compound, space group, system, observed, functional, remark, result
monoclinic RbSmP4O12, C2/c, -, -, r2SCAN meta-GGA, -, E_form -2.66 eV/atom
orthorhombic LaCePt2In6, Amm2, -, -, GGA-PBEsol, -, average DOS within approximately ±0.4 eV of the Fermi level 1.345 states/eV per atom; spin polarisation in the vicinity of the Fermi level 48.75 %; highest spin magnetic moment among all atomic sites 0.702 μ_B
chalcopyrite CuBSe2, I-42d, "(110) surface, 3.7 Å film", -, r²SCAN+D3(BJ)-ATM, -, CBM depth below vacuum 3.66 eV
orthorhombic TiTa4B6, Cmmm, -, -, r2SCAN meta-GGA, -, C_abs/V of a small sphere in water (400–700 nm) 14 μm²/μm³; C_abs/V of a small sphere in water (700–1350 nm) 4.8 μm²/μm³
trigonal Sn2In2Te5, P-3m1, -, -, rVV10, -, lowest zone-center optical phonon frequency (negative if imaginary) -25.08 1/cm
hexagonal Dy3CuGeSe7, P63, substitutional Ni impurity at the Cu site, -, r²SCAN with HSE06 band edges, 4f levels left out, (+/0) charge transition level above the VBM 0.97 eV; (+/0) charge transition level below the CBM 1.07 eV; (0/-) charge transition level above the VBM 1.41 eV; (0/-) charge transition level below the CBM 0.62 eV
tetragonal AcOBr, P4/nmm, -, -, r2SCAN meta-GGA, -, maximum phonon frequency 501 1/cm; highest zone-centre LO frequency 501 1/cm; average phonon frequency 185 1/cm; Debye temperature from the mean lattice vibrational frequency 356 K; largest phonon band gap 114 1/cm; zero-point energy (ZPE) 34.5 meV/atom
cubic Nb3Pt(100) grown on cubic KF(100), -, -, -, r²SCAN+rVV10, -, minimum interfacial distance 2.12 Å; dipole potential step across the interface 3.22 eV
monoclinic La3In4Ge2, C2/m, -, -, HSE06 hybrid DFT, -, B0 57 GPa
triclinic HfTiO4, P1, -, -, r2SCAN meta-GGA, signs depend on the cell's orientation, EO coefficient r22 4.00 pm/V; EO coefficient r43 1.68 pm/V; EO coefficient r32 1.55 pm/V; EO coefficient r61 1.54 pm/V; EO coefficient r12 1.53 pm/V; EO coefficient r11 1.30 pm/V
trigonal NaLi2Ba3H9, P-3m1, -, -, r²SCAN+SOC, -, r2SCAN Eg w/ SOC 2.80 eV
rhombohedral La4Ir2Te, R-3m, -, -, r²SCAN+rVV10, -, ⟨ε2^inter⟩ (800–2500 nm) 30
monoclinic Al2GaB2P5, Cm, +4.5% uniaxial strain along [010], -, DFT-LDA, -, cell volume per atom 16.5 A^3/atom
rhombohedral Sn4SiGe5, R3m, at 1 GPa, -, GGA-PBEsol, -, average DOS within approximately ±0.2 eV of the Fermi level 0.118 states/eV per atom
Ca2Yb(BO3)2, C2/m, -, -, r2SCAN meta-GGA, -, solar absorptance at zero transmittance 90 %; T_lum (film thickness 10 nm) 92 %; width of the hyperbolic frequency range 0.00 eV; ⟨ε2^inter⟩ (800–2500 nm) 1.9
cubic CsBe2F5, P4132, -, -, r2SCAN meta-GGA, -, average Cs Bader charge 0.95 e; average Be Bader charge 1.78 e; average F Bader charge -0.90 e
rhombohedral MgPt3(SO4)6, R3, -, -, r2SCAN meta-GGA, -, E_above_hull 16 meV/atom; atomisation energy per atom 4.30 eV/atom; mass density 4.49 g/cm³; ΔHf (incl. SOC) -1.223 eV/atom
RbLuO2, R-3m, at 600 K, -, r2SCAN meta-GGA, -, median group speed of heat-carrying modes in the direction of best heat conduction 1.9 km/s; median relaxation time τ of the heat carriers in the direction of maximum thermal conductivity 3.6 ps
orthorhombic Ta3WCo2, Fmm2, -0.75% biaxial strain in the (001) plane, -, GGA-PBEsol, -, lowest zone-center optical phonon frequency (negative if imaginary) 93.23 1/cm
triclinic C9H11CdCl2NO6, P-1, -, "volume = 11.44 Å³/atom (300 K, diffraction)", r²SCAN+rVV10, -, cell volume per atom 10.6 A^3/atom
tetragonal Hf3ZrC4, P4/mmm, -, -, GGA-PBEsol, -, cell volume per atom 12.3 A^3/atom
rhombohedral MgNi2SbO6, R3, -, -, r²SCAN+rVV10, -, cell volume per atom 10.2 A^3/atom
Ti3Ru on amorphous ZrO2, -, -, -, r2SCAN meta-GGA, a learned potential made the glass; this method failed a lab check: effective work function on HfO₂, eWF 3.81 eV
trigonal CaTiSiF2, P3m1, -, -, r2SCAN meta-GGA, without LO-TO splitting, ω_max(Γ) 371 1/cm
monoclinic KBPO4F, Cc, -, -, r2SCAN meta-GGA, -, maximum phonon frequency 1300 1/cm; highest zone-centre LO frequency 1300 1/cm; average phonon frequency 530 1/cm; Debye temperature from the mean lattice vibrational frequency 1016 K; largest phonon band gap 144 1/cm; zero-point energy (ZPE) 98.5 meV/atom
cubic NiSi2(110) on a cubic NaCl(100) substrate, -, -, -, r²SCAN+rVV10 with HSE06 band edges, this method failed a lab check: a barrier's change between two metals on one substrate, n-type Schottky barrier 3.37 eV; p-type Schottky barrier 3.31 eV
TaNbCTe2, C2/m, -, -, DFT-LDA, -, average DOS within approximately ±0.2 eV of the Fermi level 0.228 states/eV per atom
triclinic Y4Hf3O12, P-1, native Y interstitial, -, r²SCAN with HSE06 band edges, further charges may be stable, (3+/+) charge transition level above the VBM 4.65 eV; (3+/+) charge transition level below the CBM 1.47 eV
monoclinic Rb2Ag2BaCl6, C2/m, -, -, r²SCAN+rVV10, -, splitting of the top two valence bands 0.10 eV
Ga4PAs2Sb, Pmm2, -, -, PET-MAD-S 1.6 (machine-learned potential), -, lowest zone-center optical phonon frequency (negative if imaginary) 65.93 1/cm; isotropic average of the lattice thermal conductivity tensor at 300 K 22.98 W/(m K); lattice thermal conductivity (κxx + κyy + κzz)/3 at 300 K with one isotope per element 23.48 W/(m K)
tetragonal Ca4ScSn3, I4/mcm, -, -, r2SCAN meta-GGA, -, "ωp 2.22 eV; √⟨v_F²⟩ 5.48 ×10⁵ m/s; ρ·λ 79.8 ×10⁻¹⁶ Ω m²; minimum plasma energy ħω_p 0.51 eV; ωp,max 3.78 eV; product of bulk resistivity and mean free path (ρ0λ) along the optimal axis 30.8 ×10⁻¹⁶ Ω m²"
AgCd2GaSe4, Pm, holes, -, r²SCAN+SOC, "The undoped crystal's own electrons and holes change the coefficient by 10 μV/K or more up to 10²⁰ per cm³ at 300 K, up to 10²⁰ at 600 K and up to 10²⁰ at 900 K, and the second set's often at heavier doping and lower temperature too. Those values, of which some even have their sign reversed, hang on the gap, and on giving electrons and holes the same relaxation time. r2SCAN usually makes a gap too narrow. HSE06 gives these bands a gap of 0.02 eV", thermoelectric power (TEP) at 600 K with doping of 1e+18 per cubic centimetre -2 uV/K; thermoelectric power (TEP) at 600 K with doping of 1e+19 per cubic centimetre 6 uV/K; thermoelectric power (TEP) at 600 K with doping of 1e+20 per cubic centimetre 69 uV/K; thermoelectric power (TEP) at 600 K with doping of 1e+21 per cubic centimetre 52 uV/K